## ScAlCO in P63mc, holes
r²SCAN+SOC results
thermopower at 300 K for a doping level of 1e+18 cm⁻³: 575 μV/K
thermopower at 300 K for a doping level of 1e+19 cm⁻³: 377 μV/K
thermopower at 300 K for a doping level of 1e+20 cm⁻³: 189 μV/K
thermopower at 300 K for a doping level of 1e+21 cm⁻³: 64 μV/K

## Al₂B₃N₅ in I4̄m2, external pressure of 4 GPa
r2SCAN meta-GGA results
unit-cell parameter a: 2.730 Å
lattice parameter c: 20.00 Å
mass density: 3.485 g/cc
average nearest-neighbour interatomic distance: 1.674 Å
shortest N nearest-neighbour distance: 1.615 Å
longest N bond length in the first coordination shell: 1.810 Å

## Cr₂S₃ in R3̄c
r²SCAN+rVV10 results
formation energy from the elements: -1.05 eV/atom
experiment: Cr2S3 (phase not stated): formation enthalpy = -110 kcal/mol (298 K)

## diamond cubic Si in Fd-3m, Al on Si's site next to Se on Si's site
r2SCAN meta-GGA results
(+/0) CTL above the VBM: 0.59 eV

## Nb₃SBr₇ in P3m1
r²SCAN+rVV10 results
magnitude of CQ(S): 3.53 MHz
frequency of the uppermost S NQR line: 1.76 MHz

## CaTiTeO6 in P312, N on O's site
r²SCAN with HSE06 band edges results
full width at half maximum of the emission band at 300 K for hole capture at charge -1: 0.70 eV

## TiNbI₆ in C2/m
r²SCAN+U+rVV10 shifted to the HSE06 gap results
calculated excess of the optical onset over the energy gap: 0.08 eV
direct-transition absorption onset at α = 10 × 10⁴ cm⁻¹: 1.52 eV
ideal PCE at 0.5 μm absorber thickness (direct transitions only): 27.5 %

## Sr₂FeTaO₆ in P2₁/c, (101̄) surface, top layer half a layer of O, then half a layer of O and O, from the bulk band edges
HSE06 hybrid DFT results
surface ionisation energy: 7.37 eV

## ZnAlAsS in R3m
r2SCAN meta-GGA results
number of electrons in occupied 3d states per Zn atom: 10
centre of gravity of the occupied Zn 3d states with respect to the top of the valence band: -6.85 eV
number of electrons in occupied 3p states per Al atom: 1.7
number of electrons in occupied 4s states per As atom: 1.5
centre of gravity of the occupied As 4s states with respect to the top of the valence band: -10.59 eV
number of electrons in occupied 4p states per As atom: 4.1

## SrAg₂In in Pnma
r2SCAN meta-GGA results
partial DOS of Sr 4d states at EF per eV and Sr atom: 0.37
partial DOS of Ag 4d states at EF per eV and Ag atom: 0.040
partial DOS of In 5s states at EF per eV and In atom: 0.024
partial DOS of In 5p states at EF per eV and In atom: 0.61

## Sc₃HfTi₂N₆ in C2/m
r2SCAN meta-GGA results
C_abs/V of a small sphere in water (400–700 nm): 28 μm²/μm³
C_abs/V of a small sphere in water (700–1350 nm): 14 μm²/μm³

## BiCuPdS₃ in P2₁2₁2₁, (100) surface, top layer Bi, then half a layer of S, Bi, Cu, 2 Pd, Cu and 6 S
r2SCAN meta-GGA results
surface energy per unit area: 0.47 J/m^2

## BaScS2F in P4/mmm
r2SCAN meta-GGA results
F_vib(50 K): 36 meV/atom
F_vib(100 K): 32 meV/atom
F_vib(200 K): 15 meV/atom
F_vib(298 K): -13 meV/atom
F_vib(600 K): -140 meV/atom
F_vib(1000 K): -368 meV/atom

## BiSc₃S₆ in C2/c
r²SCAN+D4 results
modulus of rigidity (G): 35 GPa
Young's modulus of elasticity: 88 GPa

## Co₂HfAl in Fm3̄m
r2SCAN meta-GGA results
magnetic moment: 0.00 μ_B/atom
experiment: saturation moment per atom = 0.205 μB

## hexagonal MoSe₂(0001) with a tetragonal AgInS₂(101) overlayer
r²SCAN+rVV10 results
ideal work of separation (W_sep): 0.270 J/m^2
minimum atom–atom distance between film and substrate: 3.09 Å
interfacial dipole shift: 0.208 eV

## a-SiC₀.₈₁₈ (density 2.680 g/cm³)
r²SCAN+rVV10 results
remark: a learned potential made the glass; this method failed its lab check; its conductivities tend to be low
thermal conductivity at 300 K from Allen-Feldman theory: 1.21 W m-1 K-1
thermal diffusivity D at T = 300 K: 0.596 mm²/s

## Ba3Pt4Sn4 in Immm
r2SCAN meta-GGA results
avg. Bader vol. (Ba): 27.2 Å3
avg. Bader vol. (Pt): 29.5 Å3
avg. Bader vol. (Sn): 26.1 Å3

## PrHo₃S₆ in P2₁/m, Hᵢ center
HSE06 hybrid DFT results
remark: 4f levels left out
(+/-) CTL above the VBM: 1.43 eV
(+/-) CTL below the CBM: 0.35 eV

## Mg₇FeO₈ in P4/mmm
r2SCAN meta-GGA results
magnetic moment: 0.25 μ_B/atom

## Cs₂Re₂S₅ in R3̄c
r²SCAN+SOC results
hole-band spin splitting: 0.00 meV
valence-band linear Rashba/Dresselhaus spin-splitting coefficient: 0.00 eV Å
spin splitting ΔCB: 0.00 meV
spin-splitting coefficient αCB: 0.00 eV Å

## Y₂VZnN in P4/mmm
r2SCAN meta-GGA results
logarithmic derivative of the magnetic moment with respect to volume: 0.71
inverse volume compressibility: 101 GPa

## Sc₇NiCl₁₂ in R3̄, Zr_Sc center (next to 6 Cl), 1 out of 14
r2SCAN meta-GGA results
remark: doubtful: the run may have ended in a false, metastable or unconverged electronic or spin state
calculated occupied-unoccupied gap: 0.000 eV

## TiSi2-type TiGe₂, -2% (100) biaxial strain
HSE06 hybrid DFT results
remark: without LO-TO splitting
highest-frequency Γ mode without LO–TO splitting: 353 cm^-1

## Mg₂TaNi₃Sb₃ in Cc
r2SCAN meta-GGA results
Vzz at the Ta nucleus: -3.48 ×10²¹ V/m²
asymmetry parameter η of the Ta EFG tensor: 0.60
magnitude of CQ(Ta): 267 MHz
frequency of the uppermost Ta NQR line: 55.0 MHz

## Sc₂FeGe₂ in C2/m, (100) surface, top layer Ge, then Sc and Ge
r2SCAN meta-GGA results
surface energy per unit area: 1.58 J/m^2

## Ru3Sn7 in Im-3m
r2SCAN meta-GGA results
average net Bader charge per Ru atom: -0.83 e
average net Bader charge per Sn atom: 0.35 e

## Sr₂OSe in P2₁/c
r²SCAN+rVV10 results
convex hull distance ΔE_hull: 93 meV/atom
cohesion energy: 4.98 eV/atom
mass density: 4.63 g/cc

## HgZnS₂ in Pmc2₁
r2SCAN meta-GGA results
high-frequency relative permittivity: 6.86
ionic permittivity: 6.56
refr. index: 2.62
birefringence magnitude: 0.052
sub-gap reflectivity R: 0.200
electronic polarizability volume: 14.2 Å³ per formula unit

## BiInO₃ in Pcca
r²SCAN shifted to the HSE06 gap results
refractive index at 589 nm for light polarized along a: 2.32
nb(589 nm): 2.30
refractive index along the c axis at 589 nm: 2.21

## Ni₅InSe₈ in F4̄3m
r2SCAN meta-GGA results
volume magnetization μ0M: 0.13 T
degree of spin polarisation at the Fermi energy: 99 %

## LiNiGeO4 in Imma
r²SCAN+U results
average net Bader charge per Li atom: 0.90 e
average net Bader charge per Ni atom: 1.45 e
average net Bader charge per Ge atom: 2.50 e
average net Bader charge per O atom: -1.21 e